First-principles data

Calculations on Cm AlGa3N4(010) [wurtzite (11-20)] on R-3m YOF(0001) with r2SCAN+rVV10 with HSE06 band edges yield a valence-band edge of the film above that of the substrate of 2.01 eV and a conduction-band edge of the film above that of the substrate of -0.91 eV.
Calculations on AgAuCl4 in C2/c (-2% biaxial strain in the (001) plane) with r2SCAN+D3(BJ) yield a lattice parameter a of 12.18 Å, a cell length b of 3.986 Å, a lattice parameter c of 13.22 Å, a mass per unit volume of 5.180 g/cm³, a mean nearest-neighbour (NN) spacing of 2.369 Å and a minimum distance from Au to its nearest neighbors of 2.305 Å. Experiment gives AgAuCl4 (C2/c) b = 4.101 Å (on the paper's own axes).
Calculations on Y₂ZnAs in #38 with r2SCAN meta-GGA yield a compression modulus of 78 GPa.
Calculations on ZrAgZn₂ in #63 with r2SCAN meta-GGA yield an absorption cross section per unit volume of a small sphere in water from 400 to 700 nm of 16 μm²/μm³ and an absorption cross section per unit volume of a small sphere in water from 700 to 1350 nm of 5.7 μm²/μm³.
With evGW@r2SCAN, we obtain for GaB₂P₃ in #156 (at 4 GPa) a calculated band gap of 0.86 eV.
With r2SCAN+rVV10, we obtain for the ordered SrSmGa₀.₇₅Al₀.₂₅O₄ (111) surface in #99 (remark: about 0.7 eV less on a face of like energy; a learned potential puts a cut that couldn't be used 0.23 J/m² lower; 4f levels left out) a surface semi-local DFT electron affinity (EA) of 2.87 eV and a VBM depth below vacuum (semi-local functional) of 5.26 eV.
Calculations on NbC on AlGaN2(000-1) with r2SCAN with HSE06 band edges (remark: this method failed its lab check) yield an electron injection barrier of 1.88 eV and a hole injection barrier of 2.30 eV.
Calculations on Fe2Se3 in Pmmn with r2SCAN meta-GGA yield a formation energy from the elements of -0.34 eV/atom.
Calculations on Ta(110) on Ta₂O₅(100) with r2SCAN+rVV10 with HSE06 band edges yield an electron injection barrier of 1.09 eV. In the lab, Ta on Ta2O5 shows a Schottky barrier for electrons of 1.5 eV (passive film grown on the metal, in electrolyte, internal photoemission).
With r2SCAN+rVV10, we obtain for Gd₃AsS₂ in #164 a formation energy from the elements of -2.14 eV/atom.
With HSE06 hybrid DFT, we obtain for nitrogen replacing oxygen (N_O) in HfSiO₄ in #141 (remark: shallow levels aren't counted) a most negative thermodynamically stable charge state of -1 e.
Calculations on the Bi₂WO₆ (131) surface in #29 with r2SCAN meta-GGA (remark: may be polar) yield a surface energy per unit area of 1.08 J/m².
With SevenNet-l3i5 (machine-learned potential), we obtain for WMo5C6 in P-6m2 a formation energy from the elements of -0.19 eV/atom.
With r2SCAN+rVV10, we obtain for C₁₆H₁₂O₂S₉ in #2 a mean Bader basin volume V_Bader of C of 9.7 Å3, a mean Bader basin volume V_Bader of H of 6.2 Å3, a mean Bader basin volume V_Bader of O of 16.4 Å3 and a mean Bader basin volume V_Bader of S of 24.4 Å3.
With DFT-LDA, we obtain for an isolated sheet of HfSn₂S₆ (+4.8% biaxial strain in its plane) a CBM depth below vacuum of 6.09 eV.
Calculations on CsCl-type LuIr with r2SCAN meta-GGA yield an orbital-resolved DOS at EF for Lu 5d (eV⁻¹ per Lu atom) of 0.12, an orbital-resolved DOS at EF for Lu 4f (eV⁻¹ per Lu atom) of 0.001 and an orbital-resolved DOS at EF for Ir 5d (eV⁻¹ per Ir atom) of 0.43.